HgBaO2 in #166 was studied in GGA-PBEsol (remark: without LO-TO splitting), where its highest zone-center phonon equals 642 cm⁻¹. Within GGA-PBE, CaSrF4 in #123 is found to have a static dielectric constant of 8.5. Pd2LiNa3H9 in #164 was studied in r²SCAN, where its formation energy equals -0.25 eV per atom. Within PET-OMAD-S (machine-learned potential), PtLi in #187 is found to have a volume of 13.4 Å³ per atom. As measured, it has a volume of 13.62 Å³/atom (diffraction). VCoLi2O4 in #166 was studied in r²SCAN, where its volume equals 8.3 Å³ per atom. VMoSi in F-43m (on the lattice of VCoSi) was studied in GGA-PBEsol (remark: doubtful), where its density of states within about 0.2 eV of the Fermi level equals 0.750 states/eV per atom. MoSrRa2O6 in #87 (compare: mixture) was studied in RPBE against the same mixture, where its energy in RPBE above the mixture of its competing phases equals -31 meV per atom. Within r2SCAN+rVV10, BeMnAs in #62 is found to have a density of 5.65 g/cm³, an energy above competing phases of 231 meV/atom, a cohesive energy of 3.57 eV/atom and a states at Fermi level of 0.25 per eV per atom. ZrHfC2 in #123 was studied in GGA-PBEsol, where its bulk modulus equals 246 GPa. HgMgYLu in #216 was studied in r²SCAN, where its shear modulus equals 29 GPa and its Young's modulus equals 75 GPa. alpha-GeTe in R3m (at 4 GPa) was studied in r²SCAN, where its change in volume equals -9.071 %. cementite (Fe3C) in #62 was studied in r²SCAN, where its volume equals 9.3 Å³ per atom. Experiment gives it a volume of 9.68 Å³/atom (200 K, diffraction). Within GGA-PBE, Al2CaSi2 in #164 is found to have a magnetic moment of 0.00 μB per atom. Sn4Ac in #65 was studied in r²SCAN, where its density equals 7.92 g/cm³, its energy above competing phases equals 93 meV/atom, its cohesive energy equals 3.62 eV/atom and its states at Fermi level equals 0.56 per eV per atom. CoCuRbF7 in #4 was studied in r2SCAN+U, where its largest atomic moment equals 3.04 μB and its magnetisation equals 0.17 T. Within CHGNet 0.3.0 (machine-learned potential), Sc4AlN5 in I4/mmm (at 10 GPa) is found to have a lowest optical phonon at the zone centre (negative if imaginary) of -135.0 cm⁻¹. Within r²SCAN, ScCoRa3O6 in #7 is found to have a largest atomic moment of 2.53 μB, a magnetisation of 0.00 T and a lead of parallel spins over the best other order of -129 meV per magnetic atom. WMoC in #31 was studied in GGA-PBEsol, where its lowest optical phonon at the zone centre (negative if imaginary) equals 122.4 cm⁻¹, its electron-phonon coupling constant λ equals 0.649 and its electrons' mean free path at 300 K equals 4.321 nm. Fe5Sc3O12 in P1 was studied in r²SCAN, where its largest atomic moment equals 3.88 μB, its magnetisation equals 0.82 T and its lead of parallel spins over the best other order equals -157 meV per magnetic atom. MoCuPb2O6 in #2 was studied in r²SCAN, where its density equals 6.51 g/cm³, its energy above competing phases equals 58 meV/atom and its cohesive energy equals 4.75 eV/atom. Within HSE, cubic perovskite CaCsF3 in #221 (at 6 GPa) is found to have a computed smallest direct gap of 9.858 eV. hexagonal close-packed Mg ((0001) plane strained biaxially by +1.5%) was studied in EAM (force field), where its lowest optical phonon at the zone centre (negative if imaginary) equals 115.7 cm⁻¹. Ba2CaO6 in #15 was studied in an optimally tuned hybrid (PBE-based, with a spin-orbit correction), where its computed excess of the least direct gap over the band gap, by the optimally tuned hybrid equals 0.04 eV. Co2VHf in #225 was studied in r²SCAN, where its formation energy equals -0.22 eV per atom. InGeI3 in Pna21 was studied in r2SCAN+rVV10, where its density equals 5.09 g/cm³, its energy above competing phases equals 124 meV/atom and its cohesive energy equals 2.58 eV/atom. HfSiC2 in #160 ((0001) plane strained biaxially by +1.2%) was studied in SCAN (remark: doubtful), where its hole mass (harmonic mean over directions) equals 1.060 m_e. Ga substituting for Si (next to 2 Ge and 2 Si) in SiGe in I-4m2 (1 in 15) was studied in GFN1-xTB (tight binding), where its computed widest gap near the Fermi level equals 0.232 eV and its computed gap between filled and empty levels equals 0.000 eV. Measurements on Si0.5Ge0.5 (alloy, amorphous) find an optical gap of 1.45 eV (film, hydrogenated a-Si,Ge:H, about 50 at.% Ge, glow discharge, Tauc plot). AlAuLa in #189 was studied in r²SCAN, where its formation energy equals -0.81 eV per atom. Within r2SCAN+rVV10 with independent particles and HSE06's gap, at 589 nm, Ag2TiOF4 in Pnma is found to have a birefringence at 589 nm, if that lies below the direct gap of 0.117 and a refractive index at 589 nm, if that lies below the direct gap of 1.93. Within GW (G0W0@HSE06), VK3O4 in #121 is found to have a computed band gap of 6.73 eV. Within PET-OMAD-S (machine-learned potential), D022 TaAl3 in I4/mmm is found to have a lowest optical phonon at the zone centre (negative if imaginary) of 169.3 cm⁻¹. Within Boltzmann equation in PET-OMat (on a structure that the potential relaxed and DFT didn't), BaNiP2 in Cmcm (temperature: 300) is found to have a mean lattice thermal conductivity at 300 K by the Boltzmann equation in a learned potential of 3.40 W/(m K), a lattice thermal conductivity in its best direction at 300 K by the Boltzmann equation in a learned potential of 4.50 W/(m K), a lattice thermal conductivity in its worst direction at 300 K by the Boltzmann equation in a learned potential of 1.90 W/(m K), a ratio of the best direction's lattice thermal conductivity to the worst's at 300 K by the Boltzmann equation in a learned potential of 2.33, a mean lattice thermal conductivity with one isotope of each element at 300 K by the Boltzmann equation in a learned potential of 3.40 W/(m K) and a mean width of the phonons, as a share of their frequency, at 300 K by the Boltzmann equation in a learned potential of 1.9 %.